{"formula": "RbInSe2", "sg": "No. 166", "xc": "DFT-PBEsol", "volume per atom [Å3/atom]": 28.3, "lab value": "RbInSe2 (C2/c): volume 32.77 Å³/atom (diffraction)"}
{"formula": "KNaCoN", "sg": "Pmmm", "case": "double counting: following, kelvin: 600", "xc": "PBEsol+DMFT at 600 K", "share of the density of states projected onto magnetic ions at the poorer gap edge in dynamical mean-field theory (0 if there is no gap or a wide band sets it) [%]": 0.0}
{"formula": "Ti3Ge2", "sg": "No. 127", "xc": "DFT-r2SCAN", "net magnetic moment μ [μ_B/atom]": 0.00}
{"formula": "Ba2Ce2Th3O11", "sg": "No. 166", "xc": "PBEsol with Hubbard-I f levels", "calculated Hubbard-I band gap, where it vanishes or is determined by a 4f level [eV]": 3.0}
{"formula": "NbFeSb half-Heusler", "xc": "PET-OMAD-S (machine-learned potential)", "longitudinal sound velocity v_l (polycrystalline) [km s⁻¹]": 5.317, "transverse sound velocity v_t of the polycrystalline aggregate [km s⁻¹]": 2.850, "Debye temperature from elastic constants [K]": 368.1, "lab value": "Debye temperature 375 K (polycrystal, calorimetric, C/T vs T² fit below 11 K)"}
{"formula": "TiNbRu2", "sg": "Fm-3m", "xc": "DFT-PBE", "formation energy from the elements [eV per atom]": -0.47}
{"formula": "LiOH·2H2O", "sg": "Pm", "xc": "r²SCAN+rVV10", "mass density [g cm⁻³]": 1.41, "formation energy with respect to competing phases [meV/atom]": 38, "cohesion energy [eV per atom]": 3.67}
{"formula": "LiIn2PS2", "sg": "No. 119", "xc": "r²SCAN+rVV10", "formation energy from the elements [eV per atom]": -0.85}
{"formula": "Li2MgSnS4", "sg": "No. 82", "xc": "DFT-r2SCAN", "volume per atom [Å3/atom]": 22.3}
{"formula": "CrVI2Cl2", "sg": "C2/c", "xc": "r²SCAN+U+rVV10", "maximum local moment m_max [μB]": 3.48, "magnetization [T]": 0.00, "magnetic energy difference ΔE = E_other − E_FM (lowest-energy other order) [meV per magnetic atom]": -3}
{"formula": "Mn2PAsS6", "case": "free-standing 2D crystal", "xc": "DFT (LDA)", "net magnetic moment μ [μ_B/atom]": 0.40}
{"formula": "ScInAlN3", "sg": "No. 156", "xc": "SevenNet-0 (machine-learned potential)", "lowest zone-center optical phonon frequency (negative if imaginary) [1/cm]": 110.0}
{"formula": "Li2CaIn", "sg": "No. 225", "xc": "PBEsol, at 300 K with vibrations", "finite-temperature volume V at 300 K (DFT-PBEsol, vibrations included) [Å3/atom]": 22.06}
{"formula": "Ga2AlP2Sb", "sg": "No. 156", "xc": "DFT (LDA)", "lowest zone-center optical phonon frequency (negative if imaginary) [1/cm]": 50.11}
{"formula": "RbBeSb", "sg": "C2/m", "xc": "DFT-HSE06", "net magnetic moment μ [μ_B/atom]": 0.00}
{"formula": "RbPtTl", "sg": "No. 129", "xc": "DFT-r2SCAN", "logarithmic average phonon frequency ω_log in r2SCAN [meV]": 4.4, "λ × mean-squared phonon energy [meV²]": 10}
{"formula": "YIr3GaSi", "sg": "No. 74", "xc": "a learned potential, which relaxed it where DFT didn't", "MLIP-relaxed volume [Å3/atom]": 16.39, "MLFF formation energy at the MLFF-optimized geometry [eV per atom]": -0.832, "distance to the convex hull for the structure optimised solely with a machine-learnt potential [meV/atom]": 26}
{"formula": "rocksalt MgSe", "xc": "DFT-PBEsol", "G_Hill [GPa]": 44.37, "Young's modulus (Voigt–Reuss–Hill average) [GPa]": 108.5, "elastic tensor component C11 [GPa]": 127.3, "elastic tensor component C12 [GPa]": 33.97, "elastic tensor component C44 [GPa]": 42.92}
{"formula": "Li2BeSe2", "sg": "P-4m2", "xc": "DFT-r2SCAN", "electronic part of the relative permittivity (ε_el)": 5.40}
{"formula": "antifluorite Rb2Se", "case": "P = 0.5 GPa", "xc": "DFT-PBEsol", "calculated minimum direct energy gap [eV]": 2.262}
{"formula": "ZrSiP2N6", "sg": "No. 15", "xc": "DFT-r2SCAN", "electronic part of the relative permittivity at the r²SCAN level": 5.96}
{"formula": "CuAu-type InGaP2", "case": "+3% (001) biaxial strain", "xc": "DFT-PBEsol", "transverse sound velocity v_t of the polycrystalline aggregate [km s⁻¹]": 2.971, "Debye temperature from elastic constants [K]": 344.4}
{"formula": "PdV2O6", "sg": "No. 2", "xc": "DFT-r2SCAN", "static ε_r": 19.0}
{"formula": "Nb2C", "sg": "P-3m1", "case": "at 12 GPa", "xc": "DFT-PBEsol", "mean density of states in a window of roughly ±0.2 eV centred on E_F [states/eV per atom]": 0.496, "mean Fermi speed [10⁵ m/s]": 3.209, "direction-averaged ω_p [eV]": 3.662, "Drude ħω_p (ab-plane component) [eV]": 3.649, "Drude plasma frequency for light polarized along c [eV]": 3.689, "directionally averaged resistivity–mean free path product [10⁻¹⁶ Ω m²]": 15.55}
{"formula": "AgNiAl3", "sg": "No. 156", "xc": "PET-OMat-S (machine-learned potential)", "lowest zone-center optical phonon frequency (negative if imaginary) [1/cm]": 127.0}
{"formula": "TaNbP2", "sg": "No. 44", "case": "-2% (010) biaxial strain", "xc": "DFT-r2SCAN", "volume per atom [Å3/atom]": 15.5}
{"formula": "LiB2C2", "sg": "P-3m1", "xc": "r²SCAN+rVV10", "formation energy from the elements [eV per atom]": -0.04}
{"formula": "cubic diamond (C)", "xc": "DFT-PBE", "volume per atom [Å3/atom]": 5.7, "lab value": "volume 5.67 Å³/atom (303 K, diffraction)"}
{"formula": "HfNb2CN2", "sg": "No. 164", "xc": "DFT-PBEsol", "calculated band gap [eV]": 0.00}
{"formula": "NbP5O15", "sg": "No. 5", "xc": "DFT-r2SCAN", "mass density [g cm⁻³]": 2.73, "formation energy with respect to competing phases [meV/atom]": 37, "cohesion energy [eV per atom]": 5.42}
{"formula": "Be2SbO2", "sg": "No. 14", "xc": "r²SCAN+rVV10", "calculated band gap [eV]": 0.35}
{"formula": "zincblende SnC", "sg": "No. 216", "xc": "SevenNet-0 (machine-learned potential)", "volume per atom [Å3/atom]": 16.4}